Simulation summary

Crystal & Space group & System & lab value & Method & Result \\
\hline
Lu & P6$_3$/mmc & - & - & r2SCAN & density of states within about 0.2 eV of the Fermi energy 1.649 states/eV per atom; Fermi velocity averaged over the Fermi surface 3.021 10⁵ m/s; polarization-averaged intraband plasma energy 4.101 eV; Drude plasma frequency for light polarized in the basal plane 3.433 eV; bare c-axis plasma frequency ω$_p$,c 5.185 eV; direction-averaged resistivity scaling figure of merit (ρ$_{0λ}$) 10.18 10⁻¹⁶ Ω m² \\
K2NiF4-type Cs$_2$CdCl$_4$ & - & - & Cs2CdCl4 (Ruddlesden-Popper n=1, I4/mmm): optical gap = 4.91 eV (nanostructure, 11 nm, diffuse reflectance UV-vis) & DD-r²SCANH with spin-orbit coupling & theoretical band gap 6.52 eV \\
YNiSb & F-43m & - & - & PBEsol & G$_H$ 62.04 GPa; polycrystalline Young's modulus (Hill) 154.5 GPa; C11 207.4 GPa; C12 47.62 GPa; C44 52.33 GPa \\
ScNi$_2$BeZn$_2$ & P6/mmm & - & - & r2SCAN & magnetic moment 0.00 μ_B/atom \\
NaMoO3F & Pc & - & - & HSE06, of the electrons alone, at long wavelengths & refractive index anisotropy (Δn) 0.305; n 1.736 \\
antifluorite Rb2S & Fm-3m & +1.2% biaxial strain in the (110) plane & - & PET-OMat-S (machine-learned potential) & strain energy per atom 1.031 meV/atom; ⟨σ$_∥$⟩ (tension positive) 0.328 GPa \\
NaInSe$_2$ & R-3m & - & a = 3.972, c = 20.89 Å (powder, X-ray diffraction) & PBEsol & unit-cell parameter a 3.969 Å; c-axis lattice parameter 20.86 Å; calculated density 5.178 g cm⁻³; mean nearest-neighbor separation 2.821 Å; minimum first-shell distance around Na 3.001 Å; longest Na–X distance (X = first-shell neighbor) 3.001 Å \\
Tl$_2$CuF$_4$ & P2$_1$/c & - & - & r²SCAN+rVV10 & magnetic moment 0.14 μ_B/atom \\